DFT results

crystal	space group	system	method	remark	result	experiment
WC-type NbN	P-6m2	-	SOGGA	-	lowest q = 0 optical phonon frequency ν_opt (minus sign if imaginary) 532.6 cm⁻¹	-
a-S50Sb50	-	-	r2SCAN+rVV10	a learned potential made the glass	harmonic specific heat at 500 K 0.317 J/g·K; harmonic specific heat at 600 K 0.319 J/g·K	-
CdSnO2	Pmm2, No. 25	at 8 gigapascals	r2SCAN+D3(BJ)	-	longest O–neighbour distance in the first coordination sphere 2.238 Å; ΔV/V -11.30 %	-
Ir7Ni2	P-31m, No. 162	-	DFT (LDA)	-	calculated bandgap 0.00 eV	-
CoPtZnGa	F-43m, No. 216	-	DFT (r2SCAN)	-	mean Co Bader volume 11.8 Å³; mean Pt Bader volume 19.6 Å³; mean Zn Bader volume 10.5 Å³; mean Ga Bader volume 11.4 Å³	-
NbAu5	Cmmm, No. 65	uniaxially strained by -1.6% along [001]	DFT (r2SCAN)	-	lowest q = 0 optical phonon frequency ν_opt (minus sign if imaginary) 52.64 cm⁻¹	-
Cu3AgCl4	I-42m, No. 121	under biaxial strain of -0.8% in the (001) plane	DFT (PBEsol)	-	lowest q = 0 optical phonon frequency ν_opt (minus sign if imaginary) 15.77 cm⁻¹	-
MgCu5	P-62m, No. 189	-	DFT (r2SCAN)	-	formation energy per atom -0.02 eV/atom	-
Y3AlN	Pm-3m, No. 221	-	DFT (PBEsol)	-	ρ_calc 4.84 g/cm3; energy above the convex hull of competing phases -82 meV/atom; D(EF) 0.38 per eV per atom	-
ZnS(110) [F-43m] covered by Nb2O5(100) [C2/c]	-	-	r2SCAN+rVV10 with HSE06 band edges	-	Ev(Nb2O5) - Ev(ZnS) -2.45 eV; Ec(Nb2O5) - Ec(ZnS) -1.75 eV	-
CuBe3AlO5	P63mc	(10-10) surface	r2SCAN+U	-	specific surface energy 1.37 J/m²	-
orthorhombic lutetium orthoaluminate	-	-	r2SCAN shifted to the HSE06 gap	-	E_onset (direct absorption, α = 1/μm) 7.80 eV; calculated absorption edge offset above Eg 0.04 eV; E_onset (direct absorption, α = 10/μm) 8.12 eV; optical absorption coefficient for vertical transitions at a wavelength of 589 nm 0.00 per μm; photovoltaic efficiency limit of a 0.5 μm film from direct optical transitions 0.0 %	-
higher manganese silicide Mn4Si7	-	-	DFT (r2SCAN)	-	me* 6.30 m0	-
goethite (FeO(OH))	Pnma	at 300 K	r2SCAN+U	-	median speed of the phonons responsible for heat conduction along the hardest heat-flow direction 2.8 km/s; median lifetime of heat-carrying phonons along the direction of lowest thermal conductivity 14 ps	-
AgNiSe4	P2/c, No. 13	-	DFT (r2SCAN)	-	net magnetization 0.00 μB/atom	-
Tl2CuAuI6	I4/mmm, No. 139	-	DFT (PBEsol)	without LO-TO splitting	highest optical phonon frequency at Γ 242 cm⁻¹	-
UNpSbN2	I4mm, No. 107	-	DFT (r2SCAN)	-	net magnetization 0.00 μB/atom	-
Y5Zn2Sn	I4/mcm, No. 140	-	DFT (r2SCAN)	-	lightness (L*) 70; CIELAB a* 8; b* value 2; chroma C* 8	-
ordered MgS0.5Te0.5	P3m1, No. 156	-	hybrid DFT (HSE06)	-	calculated bandgap 2.38 eV	-
ilmenite-type LiNbO3	R-3	-	DFT (PBEsol)	-	lowest q = 0 optical phonon frequency ν_opt (minus sign if imaginary) 168.2 cm⁻¹; one-third of the trace of the high-frequency dielectric tensor 4.489; isotropically averaged refractive index n(λ → ∞) 2.119; birefringence (ne − no) -0.420	LiNbO3 (R3c): electronic permittivity = 4.5 (single crystal, at 1060 nm, square of refractive index at 1.06 um), refractive index = 2.29 (single crystal, at 633 nm, listed as n0), size of the birefringence = 0.09 (single crystal, at 589 nm)
ZrNbW6	P4/mmm, No. 123	-	DFT (r2SCAN)	-	zirconium 4d density of states at the Fermi energy per eV per zirconium atom 0.39; niobium 4d density of states at the Fermi energy per eV per niobium atom 0.33; tungsten 5d density of states at the Fermi energy per eV per tungsten atom 0.40	-
Y2Pt5Ga	I4mm	-	DFT (r2SCAN)	-	ħω_p (intraband, unscreened) 3.36 eV; energy of the lowest-lying plasmon 12.68 eV; −Re(ε)/Im(ε) at a wavelength of 633 nm 0.00; solar absorptivity of the opaque material 40 %; visible light transmission (VLT) through a 10 nm film 16 %; hyperbolic window width 0.00 eV	-
Zn2MgWO6	P21/c	-	DFT (r2SCAN)	-	mean atomic volume 10.3 Å³/atom	-
Cmcm Al2TiO5(010) on P3121 Te(10-10)	-	-	r2SCAN+rVV10 with HSE06 band edges	-	Ev(Al2TiO5) - Ev(Te) -4.16 eV; Ec(Al2TiO5) - Ec(Te) 0.15 eV	-
La2HfO5	C2/c, No. 15	(3 1 1) face	DFT (r2SCAN)	-	surface ionisation energy 5.97 eV	-
cooperite (platinum monosulfide)	-	-	revPBE	-	mean atomic volume 19.4 Å³/atom	volume = 18.36 Å³/atom (diffraction)
Hf10Ga6N	P-31m, No. 162	-	DFT (r2SCAN)	-	electron occupation of the 2p subshell per nitrogen atom 4.1; mean energy of the filled nitrogen 2p states measured from the Fermi level -4.89 eV	-
InGaSSe	Cm, No. 8	2D sheet, 1 monolayer	r2SCAN+D3(BJ)	-	formation energy per atom -0.57 eV/atom	-
Si(CN2)2 (silicon dicarbodiimide)	Pn-3m, No. 224	(1 0 0) face, half a layer of Si termination above 2 N	DFT (r2SCAN)	-	specific surface energy 1.56 J/m²	-
chalcopyrite GaAs0.5P0.5	-	-	DFT (r2SCAN)	-	stiffness matrix element C11 130 GPa; stiffness matrix element C12 55.0 GPa; stiffness matrix element C13 55.2 GPa; stiffness matrix element C33 129 GPa; stiffness matrix element C44 66.8 GPa; stiffness matrix element C66 66.4 GPa	-
AlNbO4 (aluminium niobate)	I41md, No. 109	-	DFT (r2SCAN)	-	calculated bandgap 2.60 eV	-
Mo2V2S3Te5	P3m1, No. 156	-	vdW-DF2	-	density of states within about 0.4 eV of the Fermi energy 0.391 states/eV per atom; spin polarization around the Fermi energy 2.74 %; largest atomic spin magnetic moment 1.049 μ_B	-